Crystal, Space group, System, observed, Method, Remark, Mean atomic volume [Å³ per atom]
BaHo₂PdO₅, P4/mbm, -, volume 13.84 Å³/atom (diffraction), r2SCAN, -, 14
Y₂Mn₇B₃, P6/mmm, -, -, r2SCAN, -, 13
ordered Bi₂Te₁.₅S₁.₅, R3̄m, -, -, r2SCAN+rVV10, -, 30
BaSnZnSb₂, Cmc2₁, at 1 GPa, -, PET-OMAD-S (machine-learned potential), -, 29
ScCu₄Sn, F4̄3m, -, -, r2SCAN, -, 15
Cs2LiCl3, Cmcm, -, -, r2SCAN+rVV10, -, 31
Gd₃GaO₆, Cmc2₁, -, volume 13.89 Å³/atom (diffraction), r2SCAN, -, 14
BaCu₂GaS₄, I4̄2m, -, -, vdW-DF3-opt1, -, 21
LaPt3Ga4, P4/mmm, -, -, r2SCAN, -, 19
Lu2MoO6, C2/c, -, -, r2SCAN, -, 12
Nb₀.₇₅V₂.₂₅B₂, P4/mbm, randomly substituted solid solution, -, r2SCAN, -, 11
CeSi, Pnma, -, volume 24.42 Å³/atom (diffraction), BLYP, -, 25
C₉H₁₁NO₃, P1, -, "volume 9.32 Å³/atom (173 K, diffraction)", optB88-vdW, -, 9
Li₂Tl₂PuS₄, C2/m, -, -, r2SCAN, -, 23
HfCo₄Ge₆, I4̄2m, +1% uniaxial strain along [110], -, MACE-MPA-0 (machine-learned potential), -, 15
PbCdSnTe₃, Imm2, -, -, PET-OMat-S (machine-learned potential), -, 32
NbMnP₂, Pnma, -, -, r2SCAN, -, 15
Cu3SiO4, I-42m, -, -, r2SCAN, -, 11
CaNiSi₂, P6₃/mmc, -, -, MACE-MPA-0 (machine-learned potential), -, 17
LaY2Ir9, R-3m, -, -, r2SCAN, -, 18
akimotoite (MgSiO₃), R3̄, -, volume 8.75 Å³/atom (diffraction), r2SCAN0, -, 9
NbCo₄Pt, F4̄3m, +3% biaxial strain in the (001) plane, -, r2SCAN, doubtful, 13
ordered HgSe₀.₇₅S₀.₂₅, P4̄3m, -, -, r2SCAN, -, 29
HfTa2B4, Immm, -, -, r2SCAN, -, 11
TaMo₈, I4/mmm, at 6 GPa, -, r2SCAN, -, 16
KAuCl₂, R3̄m, -, -, r2SCAN+rVV10, -, 26
WRu₂Zn, P4/mmm, -, -, r2SCAN-L, -, 14
LiO, P4₂/mnm, +0.8% uniaxial strain along [100], unstrained LiO (P63/mmc): volume 8.47 Å³/atom (diffraction), PET-OMat-S (machine-learned potential), -, 10
BaGa2UCl8, Pmmm, -, -, r2SCAN+rVV10, -, 28
CdSbAs, I212121, -, -, HSE06+D3, -, 26
Sc₄PtIn₁₂, Im3̄m, -, -, r2SCAN, -, 23
HfPt6In, P4/mmm, -, -, r2SCAN, -, 16